Calculated properties

## MoRh3 on ZnTe(001)
r2SCAN meta-GGA results
γ_int: 1.29 J/m2

## YCuTe2 (P3m1), I on Te's site, site 1b at 1/3 2/3 0.75, in the growth that favours it most
r2SCAN+rVV10 with HSE06 band edges results
formation energy ΔE_f with the Fermi level at the center of the bandgap: 1.02 eV

## NaLi2CoH6 (P-3m1, trigonal)
r2SCAN meta-GGA results
electron occupation of the 3d subshell per cobalt atom: 8.0
occupied Co 3d band centre relative to the VBM: -0.65 eV
electron occupation of the 1s subshell per hydrogen atom: 1.4
occupied H 1s band centre relative to the VBM: -2.73 eV

## Ti2FeCoRh2Al2 (P-4m2, tetragonal)
r2SCAN meta-GGA results
maximum spin moment within an atomic sphere: 1.33 Bohr magnetons

## Y2CuAl3 (Cm, monoclinic), (010) surface, slab thickness = 8.9 Å
r2SCAN meta-GGA results
vacuum work function: 3.89 eV

## Zr6PdAu5 (C2/m, monoclinic)
r2SCAN meta-GGA results
average volume per atom: 19.5 A^3/atom

## Sr2CuO2(CO3) (I4/m, tetragonal)
r2SCAN meta-GGA results
bulk modulus B: 96 GPa

## tetragonal indium(II) telluride (I4/mcm, tetragonal)
r2SCAN+rVV10 results
K/μ: 1.64
longitudinal elastic wave velocity (v_l): 2.71 km/s
transverse elastic wave velocity v_t: 1.57 km/s
mean sound speed: 1.75 km/s
Debye temperature θ_D: 164 K
minimum lattice thermal conductivity κ_min: 0.32 W/mK
expt.: Debye temperature 169 K (single crystal, calorimetric, T^3 term of the specific heat)

## La3NbO7 (Pnma), (010) surface, ending in La over 2 O, from the bulk band edges
r2SCAN meta-GGA results
valence band maximum below the vacuum level: 3.27 eV

## La6As3PSe2 (C2/m, monoclinic)
BEEF-vdW results
formation enthalpy: -1.76 eV/atom

## FrAgF3 (I4/mcm, tetragonal)
HSE06 hybrid DFT results
highest Ag on-site moment magnitude within atom-centered spheres: 0.57 Bohr magnetons
highest F on-site moment magnitude within atom-centered spheres: 0.10 Bohr magnetons

## Y2MnNi3P4 (P-4m2)
r2SCAN+SOC results
anisotropy constant K: -0.17 MJ/m³
MAE: -0.16 meV per magnetic atom

## KNi2S2 (I4/mmm, tetragonal)
r2SCAN meta-GGA results
remark: metallic, and in good metals electrons carry most of the heat
K/μ: 1.64
longitudinal elastic wave velocity (v_l): 4.67 km/s
transverse elastic wave velocity v_t: 2.71 km/s
mean sound speed: 3.01 km/s
Debye temperature θ_D: 341 K
minimum lattice thermal conductivity κ_min: 0.82 W/mK

## barium monoaluminate (P6_322, hexagonal), (10-11) surface, terminated by half a plane of O over O and Al
r2SCAN meta-GGA results
surface formation energy: 1.64 J/m2

## Y2MgPdO5 (Pna2_1, orthorhombic)
r2SCAN meta-GGA results
average volume per atom: 13.3 A^3/atom

## MnNiSi (Pnma, orthorhombic)
r2SCAN meta-GGA results
average vacancy-set energy: 1.62 eV

## Ni6ZnSb (P-6m2)
r2SCAN meta-GGA results
bulk modulus B: 188 GPa

## HfSn2S5Se (Cm), -4.5% uniaxial strain along [001]
PET-MAD-S 1.6+D3(BJ) (machine-learned potential) results
average volume per atom: 23.0 A^3/atom

## Zr4CoNiAs2 (Pm)
r2SCAN meta-GGA results
elastic constant C46: 10.1 GPa

## yttrium nickel borocarbide (I4/mmm, tetragonal)
GGA-PBE results
sound velocity, longitudinal: 6.82 km/s
transverse sound velocity: 3.51 km/s
Debye temperature θ_D: 523 K
expt.: Debye temperature 490 K (calorimetric, specific heat)

## BaAg2SnSeS3 (P1, triclinic)
HSE06+SOC results
thermoelectric power of the undoped crystal along its lowest-resistivity direction at 600 K: -289 uV/K
thermoelectric power of the undoped crystal along its lowest-resistivity direction at 900 K: -184 uV/K
S (undoped, second-best conducting axis, 600 K): 10 uV/K
S (undoped, second-best conducting axis, 900 K): 56 uV/K
600 K undoped thermopower along the axis of third-highest σ: -287 uV/K
900 K undoped thermopower along the axis of third-highest σ: -187 uV/K

## orthorhombic HfSi(001) deposited on fcc Au(111)
r2SCAN+rVV10 results
ideal work of separation: 2.95 J/m2
shortest nearest-neighbour distance across the interface: 2.41 Å
ΔΦ (HfSi relative to Au): -1.47 eV

## Rb5Hg19 (I4/m, tetragonal)
r2SCAN meta-GGA results
average volume per atom: 31.5 A^3/atom

## P63/mmc Tb(10-10) on R-3m NaTmS2(10-14)
r2SCAN+rVV10 results
shortest nearest-neighbour distance across the interface: 2.78 Å
interface dipole: 0.63 eV